Within PBE, NbTi2ZrN4 (space group P4mm) is found to have an average volume per atom of 10.6 Å3/atom.
Within LDA, HfNiBe (space group P-6m2) is found to have an average volume per atom of 12.9 Å3/atom.
Within r2SCAN+rVV10, Y2HS2 (space group P6_3/mmc) is found to have an average volume per atom of 17.5 Å3/atom.
Within r²SCAN, Ba2Gd2O5 (space group R-3m) is found to have an average volume per atom of 17.1 Å3/atom.
Within PET-OMat-S (machine-learned potential), Cu3Al (space group P-6m2) is found to have an average volume per atom of 12.7 Å3/atom.
RhAg3Sc4 (space group Im-3m) was studied in PBEsol, where its average volume per atom equals 18.5 Å3/atom.
Within PBEsol, MoHfSc2 (space group Fm-3m) is found to have an average volume per atom of 19.5 Å3/atom.
Within r2SCAN+U, MnCoF6 (space group P-1) is found to have an average volume per atom of 11.8 Å3/atom.
Within PET-OMAD-S (machine-learned potential), La4PTe3 (space group Pm-3m) is found to have an average volume per atom of 31.2 Å3/atom.
Within WC, 2H-CuYO2 (space group P63/mmc) is found to have an average volume per atom of 15.2 Å3/atom.
Within r2SCAN+rVV10, Al3Li2Cs2Cl13 (space group P1) is found to have an average volume per atom of 27.1 Å3/atom.
Within PBE, Sn4AuRb3 (space group Pmmn) is found to have an average volume per atom of 41.0 Å3/atom.
UFeSr2O6 (space group P2_1/c) was studied in r2SCAN+U, where its average volume per atom equals 14.1 Å3/atom.
Within r²SCAN, NaI (space group P6_3/mmc) is found to have an average volume per atom of 41.1 Å3/atom. As measured, NaI (Fm-3m) has a volume of 33.90 Å³/atom (diffraction).
L12 Al3Sc (at 10 GPa) was studied in PET-MAD-S 1.6 (machine-learned potential), where its average volume per atom equals 15.6 Å3/atom.
Within PBE, InIrSc2 (space group Fm-3m) is found to have an average volume per atom of 19.4 Å3/atom.
Within PBEsol, Rh3Ir (space group Pm-3m) is found to have an average volume per atom of 13.6 Å3/atom.
Within r²SCAN, MgNiGe (space group P4/nmm) is found to have an average volume per atom of 15.6 Å3/atom. When MgNiGe (Pnma) is measured, the volume is 15.25 Å³/atom (293 K, diffraction).
Within r²SCAN, ordered Hf0.75Zr0.25C (space group Pm-3m) is found to have an average volume per atom of 12.6 Å3/atom.
Within PBEsol, ScAgO2 (space group P6_3/mmc) is found to have an average volume per atom of 13.5 Å3/atom.
TiBeRb2O4 (space group F-43m) was studied in r²SCAN, where its average volume per atom equals 15.6 Å3/atom.
3R-NbS2 was studied in optB86b-vdW, where its average volume per atom equals 19.3 Å3/atom.
ordered ZnSe0.5Te0.5 (space group P-4m2) was studied in Stillinger-Weber (force field), where its average volume per atom equals 25.6 Å3/atom.
PtTiSi (space group F-43m) was studied in vdW-DF-cx, where its average volume per atom equals 16.9 Å3/atom.